Calculated properties

Compound, Space group, Case, Theory, Remark, Result, experiment
scandium(III) sulfide (Sc2S3), "C2/m, #12", -, DD-r²SCANH, -, "DD-r²SCANH direct–fundamental gap difference E_g,dir − E_g 0.59 eV", -
β-lithium aluminide, "Fd-3m, #227", -, BLYP, -, atomic volume 16.8 Å3/atom, -
SrPtAl2As, "I4mm, #107", -, r²SCAN, -, density ρ 6.66 g/cm^3; formation energy ΔE_cp relative to the most competing phases 161 meV atom⁻¹; E_coh 4.49 eV per atom; density of states at the Fermi level 0.28 per eV per atom, -
chalcopyrite GaP0.5As0.5, "I-42d, #122", -, PBEsol, without LO-TO splitting, maximum zone-center phonon frequency (no LO-TO splitting) 364 1/cm, -
Cu3Au-type Pt3In, -, -, LDA, -, electronic density of states near the Fermi level (within about 0.2 eV) 0.719 states/eV per atom; average v_F 4.069 10⁵ m/s, -
CaAl2Si2-type BaCd2As2, P-3m1, -, r²SCAN+rVV10, -, effective hole mass m_h* along the direction of largest mass 0.62 mₑ; energy separation to the next band at the valence band maximum 0.00 eV; smallest vertical gap to the next band up among states near the conduction band edge 0.07 eV; minimum energy spacing between the highest and second-highest valence bands near the band edge 0.00 eV; larger of the average electron and hole effective masses 0.36 mₑ; e–h directional contrast 4.8, -
YRu2Si2, "I4/mmm, #139", -, r²SCAN, -, atomic volume 16.5 Å3/atom, -
Sc2NH, R-3m, -, r²SCAN, -, flat-surface solar absorptance 55 %; −Re(ε)/Im(ε) at a wavelength of 633 nm 0.00; R(633 nm) 28 %, -
KBOS, "Ima2, #46", -, HSE06, -, calculated band gap 3.93 eV, -
ordered Hg0.5Cd0.5F2, "I41/amd, #141", -, HSE06, -, calculated band gap 3.63 eV, -
Rb2ThO3, "C2/m, #12", -, HSE06, -, calculated band gap 4.76 eV, -
TiBiSc2O6, "R3, #146", -, HSE06, -, calculated band gap 0.96 eV, -
beta-cristobalite SiO2, I-42d, +1% uniaxial strain along [001], r²SCAN, -, calculated band gap 6.34 eV, unstrained SiO2 (phase not stated): band gap = 9.0 eV (indirect)
griceite (lithium fluoride), -, -, LDA, -, bulk modulus B_0 87 GPa, "bulk modulus = 67.1 GPa (NaCl structure, 298 K, adiabatic)"
CuInPI, "R3m, #160", -, LDA, -, cell length a 4.132 Å; lattice constant c 20.59 Å; density ρ 5.502 g/cm^3; average nearest-neighbor distance 2.364 Å; separation of the closest pair of atoms 2.186 Å, -
PrMn2As3O12, "P3, #143", "double counting: following, kelvin: 600", "PBEsol+DMFT at 600 K, paramagnetic", 4f levels left out; 4f moments left out, calculated paramagnetic-phase band gap from dynamical mean-field theory 2.2 eV; largest long-lived local moment along one axis in paramagnetic DMFT 4.8 μB; largest unscreened (instantaneous) local moment along one axis within DMFT 4.85 μB, -
Cs2Ag2F9, "C2/m, #12", -, r²SCAN, -, density ρ 3.65 g/cm^3; E_coh 2.90 eV per atom, -
calcium digermanide (CaGe2), "I41/amd, #141", -, r²SCAN, -, magnetization M 0.00 Bohr magnetons per atom, -
NaBaP, "P63/mmc, #194", -, r²SCAN+rVV10, -, density ρ 3.77 g/cm^3; E_coh 3.24 eV per atom, -
Li2AlSn, "P4/mmm, #123", -, r²SCAN, -, atomic volume 18.2 Å3/atom, -
NaSrAs, P-62m, -, PET-MAD-S 1.6 (machine-learned potential), -, E_f -1.08 eV per atom, -
Heusler VFe2Ga, -, -, LDA, "doubtful: the average over energy may be far from the value at the Fermi level itself, and can even change the other way", electronic density of states near the Fermi level (within about 0.2 eV) 0.164 states/eV per atom, -
InAu2Sb, P-6m2, -, r²SCAN, -, ρλ figure of merit for basal-plane transport 12.27 10⁻¹⁶ Ω m²; out-of-plane (c-axis) ρλ product 15.67 10⁻¹⁶ Ω m², -
titanium oxyfluoride (TiOF2), "I4cm, #108", -, r²SCAN, -, magnetization M 0.00 Bohr magnetons per atom, -
Fe(OH)Cl, "Cc, #9", -, r²SCAN+U, -, spin polarisation of the current along its most favourable direction 0.0 %; largest altermagnetic band splitting 0.00 eV; average altermagnetic (AM) splitting of opposite-spin bands 0.000 eV; energy by which the lowest altermagnetic ordering is favored over its best non-AM competitor -0.4 meV per magnetic atom, -
perovskite rubidium manganese fluoride, "Pm-3m, #221", "double counting: following, kelvin: 600", PBEsol+DMFT at 600 K, -, magnetic-ion contribution to the states at the poorer edge of the DMFT gap (0 if there is no gap or a wide band sets it) 0.0 %; average long-lived magnetic moment of the Mn atoms from DMFT 4.9 μB, -
Fe2CoPdN, P4/mmm, -, r²SCAN, -, density ρ 8.59 g/cm^3; formation energy ΔE_cp relative to the most competing phases 28 meV atom⁻¹; E_coh 4.73 eV per atom; density of states at the Fermi level 0.53 per eV per atom, -
lutetium tantalate (LuTaO4), "I41/a, #88", -, r²SCAN, -, atomic volume 11.8 Å3/atom, LuTaO4 (P2/c): volume = 11.92 Å³/atom (diffraction)
Rh3Bi2Se2, C2/m, -, r²SCAN, -, magnetization M 0.00 Bohr magnetons per atom, -
rock-salt strontium sulfide, -, +0.5% [001] uniaxial strain, optB86b-vdW, -, calculated band gap 2.42 eV, "unstrained SrS (rock salt, Fm-3m): band gap = 4.3 eV (indirect)"
TaSiB2, "R-3m, #166", lattice parameters set to TaSiC2 values, PET-MAD-S 1.6 (machine-learned potential), -, lowest zone-centre optic mode frequency (negative when imaginary) 207.3 1/cm, -
manganese(III) fluoride (MnF3), "R3, #146", -, r²SCAN+U, -, magnetization M 0.00 Bohr magnetons per atom, -